First-principles data

When intermetallic SrCaPd [P21/c] is calculated with r2SCAN, the shear modulus G is 13.4 GPa, the elastic modulus is 34.5 GPa, the Poisson's ratio (μ) is 0.29, the calculated density is 4.08 g cm⁻³, the hydrostatic bulk modulus is 25.2 GPa and the A^U is 0.86. We ran r2SCAN on LaNiPtAl5 [Imm2] and found that its shear modulus G is 62.5 GPa, its elastic modulus is 156 GPa, its Poisson's ratio (μ) is 0.25, its calculated density is 6.13 g cm⁻³, its hydrostatic bulk modulus is 104 GPa and its A^U is 0.21. We ran r2SCAN on ScTi2AlC [P4/mmm] and found that its shear modulus G is 108 GPa, its elastic modulus is 258 GPa, its Poisson's ratio (μ) is 0.19, its calculated density is 3.82 g cm⁻³, its hydrostatic bulk modulus is 140 GPa and its A^U is 0.13. We ran r2SCAN on MgAu4 [I4/m] and found that its shear modulus G is 31.5 GPa, its elastic modulus is 87.6 GPa, its Poisson's ratio (μ) is 0.39, its calculated density is 15.5 g cm⁻³, its hydrostatic bulk modulus is 132 GPa and its A^U is 0.52. We ran r2SCAN+U on Cu3GeNb3O11 [R-3c] and found that its shear modulus G is 42 GPa and its elastic modulus is 117 GPa. When CFMgSc [P63mc] is calculated with r2SCAN, the shear modulus G is 61 GPa and the elastic modulus is 152 GPa. When intermetallic Ba3Ca2Au4Zn2 [P-3m1] is calculated with r2SCAN, the shear modulus G is 11.3 GPa, the elastic modulus is 30.6 GPa, the Poisson's ratio (μ) is 0.36, the calculated density is 7.02 g cm⁻³, the hydrostatic bulk modulus is 35.5 GPa and the A^U is 0.50. When AgGaO2 [Pna21] is calculated with r2SCAN, the shear modulus G is 15.7 GPa, the elastic modulus is 45.0 GPa, the Poisson's ratio (μ) is 0.43, the calculated density is 6.39 g cm⁻³, the hydrostatic bulk modulus is 110 GPa and the A^U is 1.3. When AgGaO2 (delafossite, R-3m) is measured, the bulk modulus is 172 GPa (powder, high-pressure X-ray diffraction). When TlCu2Te2 [I4/mmm] is calculated with r2SCAN, the shear modulus G is 13.8 GPa, the elastic modulus is 36.7 GPa, the Poisson's ratio (μ) is 0.33, the calculated density is 7.79 g cm⁻³, the hydrostatic bulk modulus is 35.6 GPa and the A^U is 0.59. When Ti2RuO6 (titanium ruthenium oxide) [Cmmm] is calculated with r2SCAN, the shear modulus G is 104 GPa and the elastic modulus is 270 GPa. When CaNi3Ga2 [P6/mmm] is calculated with r2SCAN, the shear modulus G is 68.6 GPa, the elastic modulus is 173 GPa, the Poisson's ratio (μ) is 0.26, the calculated density is 6.65 g cm⁻³, the hydrostatic bulk modulus is 118 GPa and the A^U is 0.10. When Mo6Fe7 [R-3m] is calculated with r2SCAN, the shear modulus G is 91 GPa.